{"formula": "Al2Te3", "sg": "C2/m", "case": "no spin", "experiment": "Al2Te3 (phase not stated): formation enthalpy -319 kJ/mol, or -0.6612 eV/atom", "xc": "r2SCAN+rVV10", "E_f [eV/atom]": -0.50}
{"formula": "P1 Si1", "sg": "P-3m1, No. 164", "experiment": "P1 Si1 (Cmc21): formation enthalpy -62 kJ/mol (298 K, relative to white phosphorus)", "xc": "r2SCAN+rVV10", "E_f [eV/atom]": -0.16}
{"formula": "La-Ni-Ir compound La2NiIr2", "sg": "Immm, No. 71", "xc": "r2SCAN meta-GGA", "E_f [eV/atom]": -0.62}
{"formula": "Sr-Rh-Zn compound Sr3Rh2Zn4", "sg": "C2/m, No. 12", "xc": "r2SCAN meta-GGA", "E_f [eV/atom]": -0.33}
{"formula": "As1 B1 P1 Sb1", "sg": "R3m, No. 160", "xc": "RPA@r2SCAN", "E_f [eV/atom]": -0.02}
{"formula": "hafnium zirconium titanium selenide Hf2ZrTiSe8", "sg": "P3m1, No. 156", "xc": "rVV10", "E_f [eV/atom]": -1.22}
{"formula": "Ag3TaSe2Te2", "sg": "Cmm2", "xc": "rMS-RPBEl", "remark": "doubtful: it includes the strain energy of another functional's geometry", "E_f [eV/atom]": -0.33}
{"formula": "In4Se2S", "sg": "Pnnm", "xc": "r2SCAN+rVV10", "E_f [eV/atom]": -0.56}
{"formula": "Nb-Mo-Ir compound Nb2MoIr", "sg": "P4/mmm, No. 123", "xc": "LAK", "remark": "doubtful: it includes the strain energy of another functional's geometry", "E_f [eV/atom]": -0.32}
{"formula": "B4 Fe2 Ni4 Pd1 Pt1", "sg": "Amm2, No. 38", "xc": "r2SCAN meta-GGA", "E_f [eV/atom]": -0.14}
{"formula": "Ba-In-Sn compound Ba3In4Sn4", "sg": "Immm, No. 71", "xc": "r2SCAN meta-GGA", "E_f [eV/atom]": -0.54}
{"formula": "barium gold nickel antimonide Ba2AuNiSb2", "sg": "P-6m2, No. 187", "xc": "rev-vdW-DF2", "remark": "doubtful: it includes the strain energy of another functional's geometry", "E_f [eV/atom]": -0.77}
{"formula": "Ti-Ni-In compound Ti2Ni2In", "sg": "P4/mbm, No. 127", "xc": "PET-OMat-S (machine-learned potential)", "E_f [eV/atom]": -0.41}
{"formula": "Sc-Fe-Au compound ScFe4Au", "sg": "F-43m, No. 216", "xc": "MACE-MPA-0 (machine-learned potential)", "E_f [eV/atom]": -0.15}
{"formula": "hafnium zirconium nitride HfZr2N4", "sg": "Fd-3m, No. 227", "xc": "r2SCAN meta-GGA", "E_f [eV/atom]": -1.78}
{"formula": "indium selenide In2Se3", "sg": "R3m, No. 160", "experiment": "formation enthalpy -275.8 kJ/mol (recommended value from an assessment of experiments)", "xc": "r2SCAN meta-GGA", "E_f [eV/atom]": -0.69}
{"formula": "Tl4HgCl4", "sg": "I4/m", "xc": "r2SCAN+rVV10", "E_f [eV/atom]": -0.96}
{"formula": "ordered Ta1.5Nb2.5Au", "sg": "Amm2, No. 38", "xc": "r2SCAN+SOC", "remark": "doubtful: it includes the strain energy of another functional's geometry", "E_f [eV/atom]": -0.09}
{"formula": "NaHgNpBr6", "sg": "P312", "xc": "r2SCAN+U", "E_f [eV/atom]": -1.39}
{"formula": "Co1 Eu1 Ge1 N1", "sg": "P4/nmm, No. 129", "xc": "r2SCAN meta-GGA", "E_f [eV/atom]": -0.69}
{"formula": "LuMnPO", "sg": "Pmc21", "xc": "r2SCAN meta-GGA", "E_f [eV/atom]": -1.84}
{"formula": "scheelite CaWO4", "experiment": "formation enthalpy -392.5 kcal/mol, or -2.837 eV/atom (298 K)", "xc": "HSE06 hybrid DFT", "E_f [eV/atom]": -2.67}
{"formula": "Sc-Mn-Rh compound ScMnRh2", "sg": "P4/mmm, No. 123", "xc": "r2SCAN meta-GGA", "E_f [eV/atom]": -0.75}
{"formula": "lanthanum platinum gold germanide La2Pt3AuGe4", "sg": "P-4m2, No. 115", "xc": "r2SCAN meta-GGA", "E_f [eV/atom]": -0.95}